How well do first-principles methods describe cubic Sc2O3 (Ia-3)?

Lattice thermal conductivity at 300 K. Calculations give 13.19 W/(m K) with Boltzmann equation in PBEsol, 14.22 W/(m K) with Boltzmann equation in the hybrid HSE06, by the Boltzmann equation in HSE06, 14.25 W/(m K) with Boltzmann equation in the hybrid HSE06, 14 W/(m K) with r²SCAN and 14.2 W/(m K) with Boltzmann equation in r2SCAN. In the lab it is 16.5 W/(m K) (thermal conductivity, bixbyite, 303 K, undoped) and 18 W/(m K) (thermal conductivity, cubic).

Static dielectric constant. Calculations give 15.6 with r²SCAN, 13.8 with HSE06+D3, 14 with HSEsol, 16.6 with GGA-PBEsol, 16.9 with PBE+D3, 15.7 with DFT-LDA, 19.1 with revPBE, 15.7 with B3LYP, 16.9 with revPBE+D3, 14.7 with HSE, 14.7 with PBE0, 13.6 with r2SCAN0, 18 with GGA-PBE and 15.3 with r2SCAN+D4. Measurements give 14 and 14.5.

Lattice constant a. Calculations give 10.02 Å with vdW-DF2, 9.836 Å with r²SCAN, 9.823 Å with PBE0, 9.84 Å with rev-vdW-DF2, 9.858 Å with optB88-vdW, 9.819 Å with r2SCANh, 9.788 Å with GGA-PBEsol, 9.823 Å with HSE, 9.956 Å with revPBE, 9.895 Å with B3LYP, 9.695 Å with DFT-LDA, 9.894 Å with GGA-PBE, 9.81 Å with r2SCAN+D4 and 9.835 Å with MS2. In the lab it is 9.844 Å (bixbyite) and 9.81 Å (body-centred cubic).

Heat capacity at 300 K. Calculations give 95.5 J/(K mol Sc2O3) with r²SCAN. In the lab it is 94 J/(mol K) (heat capacity, cubic), 94.2 J/(mol K) (heat capacity, 298.15 K, evaluated compilation) and 94.55 J/(mol K) (heat capacity, 300 K).

Longitudinal speed of sound. Calculations give 8.8 km/s with r²SCAN. Measurements give 8.8 km/s (at room temperature, by ultrasonic pulse-echo, on a polycrystal) and 8.803 km/s (polycrystal, 99.8% dense, ultrasonic pulse-echo).

Transverse speed of sound. Calculations give 4.75 km/s with r²SCAN. Experiment gives 4.8 km/s (at room temperature, by ultrasonic pulse-echo, on a polycrystal) and 4.801 km/s (polycrystal, 99.8% dense, ultrasonic pulse-echo).

Electronic dielectric constant. Calculations give 3.91 with HSE, 3.9 with PBE0, 4.64 with GGA-PBEsol, 4.57 with revPBE, 4.67 with DFT-LDA, 4.26 with r²SCAN, 3.92 with HSE06+D3, 4.26 with r2SCAN, on the r2SCAN+D4 structure, 4.6 with GGA-PBE, 4.55 with BLYP, 3.91 with HSE06, on the structure from r2SCAN, 4.57 with RPBE, 4.02 with r2SCANh and 3.76 with r2SCAN0. Experiment gives 4 (from n squared) and 3.96 (square of refractive index).

Young's modulus. Calculations give 212 GPa with optB86b-vdW, 228 GPa with DFT-LDA, 227 GPa with r2SCAN+D3, 216 GPa with GGA-PBEsol, 200 GPa with revPBE, 226 GPa with r2SCAN+rVV10, 231 GPa with r2SCANh, 236 GPa with HSE06+D3, 207 GPa with GGA-PBE, 231 GPa with PBE0, 225 GPa with r²SCAN, 230 GPa with HSE, 241 GPa with r2SCAN0 and 226 GPa with SCAN. In the lab it is 227.6 GPa (sonic resonance).

Poisson's ratio. Calculations give 0.295 with r2SCAN+D4, 0.29 with HSE, 0.293 with GGA-PBE, 0.291 with PBE0, 0.288 with BLYP, 0.286 with B3LYP, 0.298 with PBE+D3, 0.29 with r²SCAN, 0.299 with GGA-PBEsol, 0.289 with revPBE, 0.293 with r2SCANh, 0.303 with DFT-LDA, 0.299 with optB86b-vdW and 0.289 with vdW-DF2. In the lab it is 0.288 (polycrystal, 99.8% dense, ultrasonic pulse-echo).

Thermal expansion at 300 K. Calculations give 7 10⁻⁶/K with r²SCAN. Experiment gives 6.6 10⁻⁶/K (293 K), 6.7 10⁻⁶/K (295 K), 7.6 10⁻⁶/K (293 to 1173 K) and 9.4 10⁻⁶/K (298 to 1573 K, mean from room temperature to 1300 C).